At the MACE-MPA-0 (machine-learned potential) level, CsTlCaBrI3 (Imm2, no. 44) shows a formation energy of -1.5 eV/atom.

At the r²SCAN level, CrPd6Au3 (P21/m, no. 11) shows a formation energy of -0.1 eV/atom.

Measurements on KTaO3 (Pm-3m) find a formation enthalpy of -1408 kJ/mol, or -2.919 eV/atom (perovskite, powder, calorimetry). At the optB86b-vdW level, KTaO3 (KTO) (Pm-3m, no. 221) shows a formation energy of -2.9 eV/atom.

In the lab, Cr2N (P-31m) shows a formation enthalpy of -30.5 kcal/mol (298 K). According to RPA@r2SCAN, beta-dichromium nitride has a formation energy of -0.4 eV/atom.

According to PET-OMat-S (machine-learned potential), C3Si7 (Cm, no. 8) has a formation energy of 0.1 eV/atom.

At the r²SCAN level, AgZn5 (P4/mmm, no. 123) shows a formation energy of 0.0 eV/atom.

According to r2SCAN+rVV10, CrHfNSe2 (P-3m1) has a formation energy of -1.4 eV/atom.

According to r2SCAN+rVV10, Sr2Se3 (C2/c, no. 15) has a formation energy of -1.8 eV/atom.

According to optB86b-vdW, PdPt2Sb2 (R-3m, no. 166) (remark: doubtful: it includes the strain energy of another functional's geometry) has a formation energy of -0.4 eV/atom.

According to r2SCAN+rVV10, C3H3InO6 (indium formate) (P63, no. 173) has a formation energy of -1.1 eV/atom.

According to r²SCAN, CaNi2Ge2 (I4/mmm, no. 139) has a formation energy of -0.6 eV/atom.

At the PET-OMat-S (machine-learned potential) level, TaAlSn (Imma, no. 74) shows a formation energy of 0.1 eV/atom.

At the HSE level, Au3GaTe4 (I-42m, no. 121) shows a formation energy of -0.1 eV/atom.

At the r²SCAN level, CaAu2Al3 (C2/m, no. 12) shows a formation energy of -0.6 eV/atom.

According to AM05, Nb2P (Pnma) (remark: doubtful: it includes the strain energy of another functional's geometry) has a formation energy of -0.9 eV/atom.

According to r²SCAN, MgPt2In2 (Pmmn, no. 59) has a formation energy of -0.7 eV/atom.

According to r²SCAN, HfTaFe2 (P4/mmm, no. 123) has a formation energy of -0.1 eV/atom.

According to r2SCAN+rVV10, ZnHfS3 (P21/m, no. 11) (non-spin-polarized) has a formation energy of -1.4 eV/atom.

According to r2SCAN+rVV10, PdNiTe (Pnma) has a formation energy of -0.3 eV/atom.

At the r²SCAN level, LiMgHf2B6 (P21/m, no. 11) shows a formation energy of -0.7 eV/atom.

According to r²SCAN, Y4AlGe3 (Pmm2, no. 25) has a formation energy of -0.9 eV/atom.

According to r²SCAN, InRuO4 (Pbcn, no. 60) has a formation energy of -1.4 eV/atom.

At the rSCAN level, Li6PO5I (F-43m, no. 216) shows a formation energy of -2.3 eV/atom.

According to PBEsol+D3(BJ), CaSn2Bi (P4/mmm, no. 123) (remark: doubtful: it includes the strain energy of another functional's geometry) has a formation energy of -0.5 eV/atom.